Within DFT-r2SCAN, HfRuRh2B [P4/mmm] is found to have an energy above the hull (EAH) of 66 meV atom⁻¹, a cohesive energy E$_c$ of 6.66 eV per atom, a total density of states (TDOS) at E$_F$ of 0.61 per eV per atom, a bare Sommerfeld coefficient of 7.20 mJ/(mol K²), a mass density of 12.03 g/cm³ and a SOC-corrected formation energy of -0.709 eV per atom.
Ca$_4$FeSn$_8$ [Pmm2] was studied in DFT-r2SCAN, where its energy above the hull (EAH) equals 134 meV atom⁻¹, its cohesive energy E$_c$ equals 3.38 eV per atom, its total density of states (TDOS) at E$_F$ equals 0.55 per eV per atom, its bare Sommerfeld coefficient equals 16.9 mJ/(mol K²), its mass density equals 5.60 g/cm³ and its SOC-corrected formation energy equals -0.373 eV per atom.
Within DFT-r2SCAN, LaPu$_2$H$_8$ [Immm] is found to have an energy above the hull (EAH) of 4 meV atom⁻¹, a cohesive energy E$_c$ of 3.28 eV per atom, a total density of states (TDOS) at E$_F$ of 0.28 per eV per atom, a bare Sommerfeld coefficient of 7.4 mJ/(mol K²), a mass density of 8.81 g/cm³ and a SOC-corrected formation energy of -0.617 eV per atom.
Within DFT-r2SCAN, MgTa$_2$Ir$_2$ [P4/mbm] is found to have an energy above the hull (EAH) of 120 meV atom⁻¹, a cohesive energy E$_c$ of 6.86 eV per atom, a total density of states (TDOS) at E$_F$ of 0.57 per eV per atom, a bare Sommerfeld coefficient of 6.70 mJ/(mol K²), a mass density of 14.82 g/cm³ and a SOC-corrected formation energy of -0.497 eV per atom.
HfTa$_2$B$_6$ [P6/mmm] was studied in DFT-r2SCAN, where its energy above the hull (EAH) equals 38 meV atom⁻¹, its cohesive energy E$_c$ equals 7.42 eV per atom, its total density of states (TDOS) at E$_F$ equals 0.24 per eV per atom, its bare Sommerfeld coefficient equals 5.04 mJ/(mol K²), its mass density equals 11.96 g/cm³ and its SOC-corrected formation energy equals -0.811 eV per atom.
Hf6Os7Al16 [Fm-3m] was studied in DFT-r2SCAN, where its energy above the hull (EAH) equals 45 meV atom⁻¹, its cohesive energy E$_c$ equals 5.85 eV per atom, its total density of states (TDOS) at E$_F$ equals 0.53 per eV per atom, its bare Sommerfeld coefficient equals 36.5 mJ/(mol K²), its mass density equals 10.21 g/cm³ and its SOC-corrected formation energy equals -0.598 eV per atom.
Within DFT-r2SCAN, Gd$_2$Co$_2$Al [Immm] is found to have an energy above the hull (EAH) of 32 meV atom⁻¹, a cohesive energy E$_c$ of 4.45 eV per atom, a total density of states (TDOS) at E$_F$ of 0.76 per eV per atom, a bare Sommerfeld coefficient of 8.90 mJ/(mol K²) and a mass density of 7.94 g/cm³.
Within DFT-r2SCAN, Ti$_2$Ge [Pnma] is found to have an energy above the hull (EAH) of 68 meV atom⁻¹, a cohesive energy E$_c$ of 5.02 eV per atom, a total density of states (TDOS) at E$_F$ of 0.63 per eV per atom, a bare Sommerfeld coefficient of 4.47 mJ/(mol K²) and a mass density of 5.86 g/cm³.
Within DFT-r2SCAN, TaVSn [I4mm] is found to have an energy above the hull (EAH) of 94 meV atom⁻¹, a cohesive energy E$_c$ of 5.32 eV per atom, a total density of states (TDOS) at E$_F$ of 0.39 per eV per atom, a bare Sommerfeld coefficient of 2.76 mJ/(mol K²), a mass density of 11.15 g/cm³ and a SOC-corrected formation energy of -0.030 eV per atom.
Fe5IrAl6 [Cmmm] was studied in DFT-r2SCAN, where its energy above the hull (EAH) equals 48 meV atom⁻¹, its cohesive energy E$_c$ equals 4.69 eV per atom, its total density of states (TDOS) at E$_F$ equals 0.28 per eV per atom, its bare Sommerfeld coefficient equals 7.8 mJ/(mol K²), its mass density equals 6.88 g/cm³ and its SOC-corrected formation energy equals -0.353 eV per atom.
CaNi$_2$SiP [I4mm] was studied in DFT-r2SCAN, where its energy above the hull (EAH) equals 25 meV atom⁻¹, its cohesive energy E$_c$ equals 4.70 eV per atom, its total density of states (TDOS) at E$_F$ equals 0.57 per eV per atom, its bare Sommerfeld coefficient equals 6.70 mJ/(mol K²) and its mass density equals 4.94 g/cm³.
La$_2$Cu$_4$AsP$_3$ [P$\bar{4}$m2] was studied in DFT-r2SCAN, where its energy above the hull (EAH) equals 47 meV atom⁻¹, its cohesive energy E$_c$ equals 4.43 eV per atom, its total density of states (TDOS) at E$_F$ equals 0.18 per eV per atom, its bare Sommerfeld coefficient equals 4.2 mJ/(mol K²) and its mass density equals 6.77 g/cm³.
Within r²SCAN+rVV10, Ba$_2$Bi$_3$ [Pnna] is found to have an energy above the hull (EAH) of 16 meV atom⁻¹, a cohesive energy E$_c$ of 3.36 eV per atom, a total density of states (TDOS) at E$_F$ of 0.29 per eV per atom, a bare Sommerfeld coefficient of 3.45 mJ/(mol K²), a mass density of 7.65 g/cm³ and a SOC-corrected formation energy of -0.950 eV per atom.
Within DFT-r2SCAN, HfGa$_2$ [I4$_1$/amd] is found to have an energy above the hull (EAH) of 0.0 meV atom⁻¹, a cohesive energy E$_c$ of 4.51 eV per atom, a total density of states (TDOS) at E$_F$ of 0.29 per eV per atom, a bare Sommerfeld coefficient of 2.07 mJ/(mol K²), a mass density of 10.24 g/cm³ and a SOC-corrected formation energy of -0.500 eV per atom.
Pd$_8$In$_2$Sb [C2/m] was studied in DFT-r2SCAN, where its energy above the hull (EAH) equals 58 meV atom⁻¹, its cohesive energy E$_c$ equals 4.10 eV per atom, its total density of states (TDOS) at E$_F$ equals 0.42 per eV per atom, its bare Sommerfeld coefficient equals 10.8 mJ/(mol K²), its mass density equals 11.1 g/cm³ and its SOC-corrected formation energy equals -0.446 eV per atom.
Within DFT-r2SCAN, YNb2Co9 [R-3m] is found to have an energy above the hull (EAH) of 44 meV atom⁻¹, a cohesive energy E$_c$ of 5.01 eV per atom, a total density of states (TDOS) at E$_F$ of 1.14 per eV per atom, a bare Sommerfeld coefficient of 32.3 mJ/(mol K²) and a mass density of 8.41 g/cm³.
UIr3B2 [P6/mmm] was studied in DFT-r2SCAN, where its energy above the hull (EAH) equals 0.0 meV atom⁻¹, its cohesive energy E$_c$ equals 7.15 eV per atom, its total density of states (TDOS) at E$_F$ equals 0.37 per eV per atom, its bare Sommerfeld coefficient equals 5.28 mJ/(mol K²), its mass density equals 17.1 g/cm³ and its SOC-corrected formation energy equals -0.612 eV per atom. In the lab, UIr3B2 (phase not stated) shows a Sommerfeld coefficient of 64.2 mJ/(mol K²) (low-temperature specific heat).
Within DFT-r2SCAN, NiPdAg [P4/nmm] is found to have an energy above the hull (EAH) of 51 meV atom⁻¹, a cohesive energy E$_c$ of 3.87 eV per atom, a total density of states (TDOS) at E$_F$ of 0.54 per eV per atom, a bare Sommerfeld coefficient of 3.78 mJ/(mol K²) and a mass density of 10.6 g/cm³.
CeCoGe2 [Cmcm] was studied in DFT-r2SCAN, where its energy above the hull (EAH) equals 0.0 meV atom⁻¹, its cohesive energy E$_c$ equals 4.75 eV per atom, its total density of states (TDOS) at E$_F$ equals 0.83 per eV per atom, its bare Sommerfeld coefficient equals 7.80 mJ/(mol K²) and its mass density equals 7.72 g/cm³. In the lab, it shows a Sommerfeld coefficient of 120 mJ/(mol K²) (roughly, with about 4% of the cobalt missing, below 10 K, from the heat capacity, on a single crystal).
Within DFT-r2SCAN, NiAgZn$_2$ [P4/mmm] is found to have an energy above the hull (EAH) of 31 meV atom⁻¹, a cohesive energy E$_c$ of 2.75 eV per atom, a total density of states (TDOS) at E$_F$ of 0.33 per eV per atom, a bare Sommerfeld coefficient of 3.12 mJ/(mol K²) and a mass density of 9.09 g/cm³.
Ca$_3$Ir$_3$Ge$_8$ [C2/m] was studied in DFT-r2SCAN, where its energy above the hull (EAH) equals 115 meV atom⁻¹, its cohesive energy E$_c$ equals 4.65 eV per atom, its total density of states (TDOS) at E$_F$ equals 0.28 per eV per atom, its bare Sommerfeld coefficient equals 9.2 mJ/(mol K²), its mass density equals 8.26 g/cm³ and its SOC-corrected formation energy equals -0.453 eV per atom.
Within DFT-r2SCAN, Fe$_2$Ni [P$\bar{3}$m1] is found to have an energy above the hull (EAH) of 103 meV atom⁻¹, a cohesive energy E$_c$ of 4.64 eV per atom, a total density of states (TDOS) at E$_F$ of 0.96 per eV per atom, a bare Sommerfeld coefficient of 6.81 mJ/(mol K²) and a mass density of 8.18 g/cm³.
Within DFT-r2SCAN, Y$_3$Zn$_9$Sn$_2$ [Immm] is found to have an energy above the hull (EAH) of 78 meV atom⁻¹, a cohesive energy E$_c$ of 2.69 eV per atom, a total density of states (TDOS) at E$_F$ of 0.36 per eV per atom, a bare Sommerfeld coefficient of 11.8 mJ/(mol K²), a mass density of 6.84 g/cm³ and a SOC-corrected formation energy of -0.391 eV per atom.
Within DFT-r2SCAN, Zr3TaC2N2 [R-3m] is found to have an energy above the hull (EAH) of 0.0 meV atom⁻¹, a cohesive energy E$_c$ of 7.66 eV per atom, a total density of states (TDOS) at E$_F$ of 0.29 per eV per atom, a bare Sommerfeld coefficient of 5.44 mJ/(mol K²), a mass density of 8.74 g/cm³ and a SOC-corrected formation energy of -1.429 eV per atom.